First-principles data

half-Heusler LiAlSi, (110) plane strained biaxially by -2% by PBEsol+D3(BJ) (remark: without LO-TO splitting) => top optical phonon 421 cm-1
Cs2TiS3 (Cmcm) by r2SCAN+rVV10 (remark: without LO-TO splitting) => top optical phonon 456 cm-1
BiB2AsO6 (P2_1) by HSE (remark: without LO-TO splitting) => top optical phonon 1409 cm-1
Ca3GaN3 (Imm2) by r²SCAN (remark: without LO-TO splitting) => top optical phonon 609 cm-1
AlMo3 (P4/mmm) by GGA-PBE (remark: without LO-TO splitting) => top optical phonon 339 cm-1
Pt2Al3 (P-3m1) by PET-OMAD-S (machine-learned potential) (remark: without LO-TO splitting) => top optical phonon 345 cm-1
Na2ThSb2 (P-3m1) by r²SCAN (remark: without LO-TO splitting) => top optical phonon 177 cm-1
LaMgBN (P4/nmm) by GGA-PBEsol (remark: without LO-TO splitting) => top optical phonon 1072 cm-1
cubic ZnSe, pressurized to 1 GPa by GGA-PBEsol (remark: without LO-TO splitting) => top optical phonon 217 cm-1; vs lab value: ZnSe (zinc blende, F-43m) at ambient pressure: highest zone-centre phonon = 205 cm⁻¹ (powder, 300 K, Raman scattering)
LaAgSb2 (P4/nmm), at 2 GPa by PET-OMAD-S (machine-learned potential) (remark: without LO-TO splitting) => top optical phonon 159 cm-1; vs lab value: LaAgSb2 (P4/nmm) at ambient pressure: highest zone-centre phonon = 151 cm⁻¹ (single crystal, 295 K, Raman)
cubic ReO3, pressurized to 10 GPa by GGA-PBEsol (remark: without LO-TO splitting) => top optical phonon 787 cm-1
HoVO4 (I4_1/a) by GGA-PBEsol (remark: without LO-TO splitting) => top optical phonon 834 cm-1; vs lab value: HoVO4 (I41/amd): highest zone-centre phonon = 891 cm⁻¹ (Raman)
IrCoSi2 (P21) by GGA-PBEsol (remark: without LO-TO splitting) => top optical phonon 423 cm-1
L11 PtCu (R-3m), +1.5% uniaxial strain parallel to [0001] by EAM (force field) (remark: without LO-TO splitting) => top optical phonon 234 cm-1
Li3GaF6 (R3) by GGA-PBEsol (remark: without LO-TO splitting) => top optical phonon 521 cm-1
Pb3ScCl9 (R-3) by r²SCAN (remark: without LO-TO splitting) => top optical phonon 302 cm-1